[GFN1-xTB (tight binding)] zinc-blende boron phosphide (F-43m): V/N = 12.0 Å³/atom; vs expt.: volume = 11.77 Å³/atom (diffraction)
[DFT (PBE)] Sc₁₀Al₃Sn₃ (P-62m): V/N = 22.8 Å³/atom
[r2SCAN meta-GGA] wurtzite indium(III) nitride: V/N = 15.6 Å³/atom; vs expt.: volume = 15.39 Å³/atom (diffraction)
[r2SCAN meta-GGA] barium indium niobate (Fm-3m): V/N = 14.4 Å³/atom
[r2SCAN+rVV10] Li2ReI6 (P-62m): V/N = 32.7 Å³/atom
[DFT (PBE)] PdAsSe (P2₁3): V/N = 19.6 Å³/atom; vs expt.: volume = 18.87 Å³/atom (diffraction)
[r2SCAN+rVV10] Ba₃MnO₄ (P2₁): V/N = 19.4 Å³/atom
[r2SCAN meta-GGA] tin (R-3): V/N = 31.5 Å³/atom; vs expt.: Sn (I41/amd): volume = 27.05 Å³/atom (diffraction)